cadmium sulfide (CdS) (No. 194)
functional: DFT-PBEsol
lowest optical phonon frequency at Γ (imaginary shown as negative): 58.94 cm^-1
average linear thermal expansion coefficient at room temperature: 17.81 ppm/°C
linear thermal expansion coefficient perpendicular to the c axis at room temperature: 15.92 ppm/°C
linear thermal expansion coefficient parallel to the c axis at room temperature: 21.60 ppm/°C
Grüneisen parameter at room temperature: 2.244
heat capacity at constant pressure (300 K): 49.26 J/(mol K)
measured: CdS (P63mc): linear thermal expansion coefficient 4.3 10⁻⁶/K (in the basal plane, 300 K, handbook value), Grüneisen parameter 0.49 (298 K), heat capacity 47.38 J/(mol K) (300 K, handbook value); CdS (greenockite, P63mc): linear thermal expansion coefficient 4 10⁻⁶/K (along c); CdS (wurtzite, P63mc): linear thermal expansion coefficient 4 10⁻⁶/K

LaNi2H7 (Amm2)
functional: PET-MAD, harmonic (on a structure that the potential relaxed and DFT didn't)
upper-to-lower edge frequency ratio of the lowest phonon band gap (machine-learning potential, 1 if no gap): 1.13
vibrational zero-point energy calculated with a machine learning force field: 142.3 meV per atom
MLIP vibrational entropy S_vib at 298 K: 125 J/(mol K)
MLIP harmonic CV(298 K): 108 J/(mol K)

Li2UF6 (No. 157)
functional: PBEsol, harmonic
PBEsol minimum phonon frequency ω_min (negative if imaginary, otherwise set to 0): 0 cm^-1
ω_max (PBEsol phonons): 486 cm^-1
average phonon frequency (PBEsol): 252 cm^-1
top-to-bottom frequency ratio of the lowest-lying gap in the PBEsol phonon spectrum (1 when there is no gap): 1
PBEsol zero-point energy: 46.9 meV per atom
vibrational entropy at 298 K (PBEsol): 225.9 J/(mol K)

C15 NbBe2
functional: PBEsol, quasi-harmonic to first order, at constant pressure
isobaric heat capacity Cp at room temperature (PBEsol): 59.7 J/(mol K)

lithium iodide (LiI) (No. 186)
functional: DFT-PBEsol
lowest optical phonon frequency at Γ (imaginary shown as negative): 27.70 cm^-1
average ε∞: 3.289
average linear thermal expansion coefficient at room temperature: 19.11 ppm/°C
linear thermal expansion coefficient perpendicular to the c axis at room temperature: 22.90 ppm/°C
Grüneisen parameter at room temperature: 0.766
heat capacity at constant pressure (300 K): 46.82 J/(mol K)
measured: LiI (Fm-3m): linear thermal expansion coefficient 59.4 10⁻⁶/K (300 K), heat capacity 51 J/(mol K) (298 K); LiI (NaCl structure, Fm-3m): Grüneisen parameter 2.19 (from thermal data); LiI (phase not stated): electronic permittivity 3.8 (4 K); LiI (rocksalt, Fm-3m): linear thermal expansion coefficient 56 10⁻⁶/K

PtO2 (Pa-3)
functional: a learned potential, harmonic, on a structure that the potential relaxed and DFT didn't
upper-to-lower edge frequency ratio of the lowest phonon band gap (machine-learning potential, 1 if no gap): 1.71
vibrational zero-point energy calculated with a machine learning force field: 81.2 meV per atom
MLIP vibrational entropy S_vib at 298 K: 49.2 J/(mol K)

FeSi-type RuSi (P213)
functional: DFT-PBEsol
lowest optical phonon frequency at Γ (imaginary shown as negative): 162.7 cm^-1
average linear thermal expansion coefficient at room temperature: 5.633 ppm/°C
Grüneisen parameter at room temperature: 1.416
heat capacity at constant pressure (300 K): 43.18 J/(mol K)
entropy at 298.15 K: 44.80 J/(mol K)

Na2CaCl4 (No. 55)
functional: PBEsol, harmonic
top-to-bottom frequency ratio of the lowest-lying gap in the PBEsol phonon spectrum (1 when there is no gap): 1
PBEsol zero-point energy: 26.6 meV per atom
vibrational entropy at 298 K (PBEsol): 261.8 J/(mol K)
harmonic lattice specific heat at 298 K computed with the PBEsol functional: 166.6 J/(mol K)

LaTc2Ga2B (No. 123), at: A
functional: a learned potential, harmonic, on a structure that the potential relaxed and DFT didn't
upper-to-lower edge frequency ratio of the lowest phonon band gap (machine-learning potential, 1 if no gap): 1.26
vibrational zero-point energy calculated with a machine learning force field: 43.3 meV per atom
MLIP vibrational entropy S_vib at 298 K: 171.0 J/(mol K)
lowest phonon frequency at the A point from a machine-learned potential (negative if imaginary): 84 cm^-1

La4As3 (No. 220)
functional: PBEsol, quasi-harmonic to first order, at constant pressure, with the electrons' part, if any
isobaric heat capacity Cp at room temperature (PBEsol): 177.1 J/(mol K)

Al(SeO3)Br·6H2O (R3)
functional: a learned potential, harmonic, on a structure that the potential relaxed and DFT didn't
upper-to-lower edge frequency ratio of the lowest phonon band gap (machine-learning potential, 1 if no gap): 1.04
vibrational zero-point energy calculated with a machine learning force field: 190.1 meV per atom
MLIP vibrational entropy S_vib at 298 K: 343 J/(mol K)

Li2OsSi (P4/nmm)
functional: PBEsol, harmonic
top-to-bottom frequency ratio of the lowest-lying gap in the PBEsol phonon spectrum (1 when there is no gap): 1.57
PBEsol zero-point energy: 55.2 meV per atom
vibrational entropy at 298 K (PBEsol): 86.8 J/(mol K)